Computed values

At the r2SCAN+U level, Sr5Cr3O12F [P21] shows an E above hull of 0.0 meV per atom and a ρ of 4.19 g/cm^3.

According to r2SCAN meta-GGA, Pd3Au [Imm2] has a NN Pd–Au separation of 2.78 Å and a smallest palladium–palladium separation d_min of 2.79 Å.

At the r2SCAN meta-GGA level, cubic La2O3 [Ia-3] shows an incompressibility of 119 GPa. In the lab, La2O3 (A-type hexagonal, P-3m1) shows a bulk modulus of 113 GPa.

At the r2SCAN+rVV10 with HSE06 band edges level, N substituting for S (NS) in AsS2 [P21] (site 2a at 0.32 0.51 0.98) shows a N_unpaired (q = 0) of 1 and a N_unpaired (q = -1) of 0.00.

At the r2SCAN meta-GGA level, Al6C3N2 [R-3m] shows a Δa/a_0 in percent at a ΔV/V_0 of 1% of 0.34 and a per cent change in c-axis length for a unit-cell volume change of 1 per cent of 0.32.

According to r2SCAN+U, Y2Cr2O7 [I41/a] has a local magnetic moment on Cr of 1.76 μ_B.

According to r2SCAN meta-GGA, Pt2In [P63/mmc] (at 10 GPa) has a density of states within about 0.2 eV of the Fermi energy of 0.253 states/eV per atom.

At the r2SCAN+rVV10 level, Sn4TeSe2S [P2/m] shows a C44 of 49.4 GPa, a C55 of 49.7 GPa, a C66 of 33.6 GPa, a C15 of -23.1 GPa, a C25 of 21.8 GPa and a C35 of 0.5 GPa.

According to HSE06 hybrid DFT, LiPaBr5 [C2/c] has a theoretical minimum direct band gap of 3.27 eV.

According to r2SCAN+U, Cu2CdO4 [I41/a] has a degree of elongation of the equilibrium particle shape of 1.16, a Wulff shape flatness of 1, an area fraction of the dominant facet family in the Wulff shape of 32 %, an area-averaged γ of the equilibrium crystal shape (ECS) of 1.38 J m-2 and a formation energy of a 5 nm nanoparticle of -0.731 eV atom⁻¹.

At the r2SCAN and HSE06 level, SrCa3Cu2O6 [Cm] (remark: signs depend on the cell's orientation) shows a d11 of -0.7 pC/N, a d12 of -0.2 pC/N, a d13 of 0.8 pC/N, a d15 of -0.1 pC/N, a d24 of 0.3 pC/N and a d26 of 1.9 pC/N.

At the RPA+ on r2SCAN's orbitals level, N migration by the vacancy mechanism in ZrSiO4 (zircon-type, on O's site, paired with a vacancy of O, charge +1) (remark: In r2SCAN a form with the empty site further from the guest, or the host further rearranged, lies up to 0.5 eV below the lowest compact form; The r2SCAN search in 96 sites also met a path whose top is at only about 1.8 eV; this method missed its lab check) shows a [1 0 0] migration barrier of 2.12 eV.

At the PET-MAD-S 1.6 (machine-learned potential) level, Al2O3 [P63/mmc] shows a V/N of 9.1 Å^3/atom. In the lab, Al2O3 (R-3c) shows a volume of 8.49 Å³/atom (diffraction).

At the r2SCAN meta-GGA level, V2WMoC3 [Cm] shows a reflectivity (450 nm) of 52 %, a reflectivity (550 nm) of 53 %, a reflectivity (633 nm) of 54 % and a reflectivity (650 nm) of 55 %.

According to r2SCAN+rVV10, Na4U3S8 [R-3m] has a m_e* of 3.00 mₑ.

According to HSE06 hybrid DFT, H on O's site in amorphous Zr2Al2O7 (mean over sites) (remark: this method missed its lab check; a learned potential made the glass; only 2 of 6 sites gave a value) has an unrelaxed charge transition level from E_VBM, -1 → 0 in the -1 geometry of 3.14 eV and an unrelaxed charge transition level, energy below E_CBM, -1 → 0 in the -1 geometry of 2.12 eV.

According to r2SCAN+U shifted to the HSE06 gap, Rb4MnF6 [R-3c] has a static index of refraction (electronic only) of 1.46, an ε_inf of 2.12, a 589 nm refractive index of 1.46, an optical anisotropy Δn in the long-wavelength limit of 0.004, a birefringence at a wavelength of 589 nm of 0.004 and an Abbe's number of 85.

At the r2SCAN+U level, BiMn2PtO8 [Cmmm] shows a shear modulus of elasticity of 84.9 GPa, a Young's modulus (Y) of 224 GPa, a Poisson ratio (ν) of 0.32, a ρ of 8.06 g/cm^3, a bulk modulus under hydrostatic loading of 204 GPa and a universal anisotropy of 2.8.

According to r2SCAN meta-GGA, V3Cr2Rh [P4/mmm] has a saturation magnetization of 0.036 T and a spin polarization ratio at the Fermi level of 79 %.

According to r2SCAN meta-GGA, ScCo4Al3 [P4/mmm] has an EFG tensor eigenvalue V_zz for Sc of 0.26 ×10²¹ V/m², a scandium electric field gradient (EFG) asymmetry parameter of 0.52, a magnitude of C_Q(Sc) of 1.37 MHz, a highest ν_NQR(Sc) of 0.285 MHz, an EFG tensor eigenvalue V_zz for Co of 1.25 ×10²¹ V/m² and a cobalt electric field gradient (EFG) asymmetry parameter of 0.29.

According to r2SCAN meta-GGA, Mg2Pt2Ga [C2/c] has a V/N of 17.5 Å^3/atom.

At the r2SCAN with HSE06 band edges level, the a-ZrO2/largely disordered CdLu interface, interfacial oxygen 2 nm⁻² (remark: a learned potential made the glass; doubtful) shows a Φ_Bp of 4.436 eV.

According to r2SCAN+rVV10, Rb2B2S5 [Pnma] has an electron effective mass along the c axis of 0.86 mₑ, a m_e* along a of 2.8 mₑ and an effective mass of electrons along the crystallographic b axis of 36 mₑ.

According to HSE03, Co substituting for Rh (CoRh) in MgRh2NiC [P4/mmm] (1 in 12) has a density of states within about 0.4 eV of the Fermi energy of 0.204 states/eV per atom.